Q: What does r2SCAN+rVV10 give for AuAgBaSb₂ (I-4m2, tetragonal)?
A: The reflectance (450 nm) is 49 %, the reflectance (550 nm) is 48 %, the reflectance (633 nm) is 49 % and the reflectance (650 nm) is 49 %.

Task: estimate the SevenNet-0 (machine-learned potential) result for VFe2Si (F-43m).
Answer: volume 11.5 Å³/atom
In experiments on VFe2Si (Fm-3m), the volume is 11.15 Å³/atom (diffraction).

Task: estimate the r²SCAN result for In₂ZnCu₂S₅ (Cm, monoclinic) (300 K).
Answer: frequency below which heat is carried (50%) 35 cm-1 and frequency below which heat is carried (90%) 67 cm-1

Q: What does r2SCAN+rVV10 give for Bi₃La (I4/mmm, tetragonal)?
A: The energy of formation is -0.61 eV/atom.

Task: estimate the r²SCAN result for NiZr (Pmma, orthorhombic).
Answer: electrons per atom (filled shells, Zr 4d) 3.2, band centre from the Fermi level (filled shells, Zr 4d) -2.30 eV, electrons per atom (filled shells, Ni 3d) 8.8 and band centre from the Fermi level (filled shells, Ni 3d) -2.23 eV

Q: What does HSE give for Al₂Mg₃Sb₄ (C2/c, monoclinic)?
A: The computed band gap is 0.93 eV.

Task: estimate the r2SCAN+rVV10 with HSE06 band edges result for a sulfur dopant on a chlorine site in AuSeO₃Cl (P-1, triclinic) (2i site, fractional coordinates 0.27, 0.2, 0.43, in equilibrium with the competing phases the host would decompose into).
Answer: formation energy with Fermi level in mid gap 5.06 eV

Q: What does r²SCAN give for Cr₂ZnBaO₈ (R-3, rhombohedral)?
A: The strongest infrared line is 907 cm-1, the strongest infrared line's intensity is 3782 km/mol, the total infrared intensity is 6565 km/mol and the highest polar longitudinal frequency is 988 cm-1.

Q: What does HSE06 with spin–orbit coupling give for mobile electrons in Mg₃CaO₄ (Cmmm, orthorhombic)?
A: The Seebeck coefficient at 600 K (doping 1e+18 per cm³) is -450 μV/K, the Seebeck coefficient at 600 K (doping 1e+19 per cm³) is -257 μV/K and the Seebeck coefficient at 600 K (doping 1e+20 per cm³) is -95 μV/K.

Q: What does r²SCAN give for Ce3SiN5 (I4/mcm)?
A: The electrons per atom (filled shells, Ce 5d) is 1.5, the band centre from the Fermi level (filled shells, Ce 5d) is -3.72 eV, the electrons per atom (filled shells, Ce 4f) is 1.0, the band centre from the Fermi level (filled shells, Ce 4f) is -1.61 eV, the electrons per atom (filled shells, Si 3p) is 1.0 and the band centre from the Fermi level (filled shells, Si 3p) is -5.00 eV.

Task: estimate the r2SCAN+rVV10 result for Bi₃RhCa (Amm2, orthorhombic).
Answer: energy of formation -0.39 eV/atom

Task: estimate the r2SCAN+rVV10 with HSE06 band edges result for an antimony dopant on a selenium site in Rb₄Th₂P₆Se₁₈ (P-1, triclinic) (Wyckoff position 2i (0.11, 0.27, 0.83), at the chemical potential limit that most favours the defect).
Answer: formation energy with Fermi level in mid gap 1.83 eV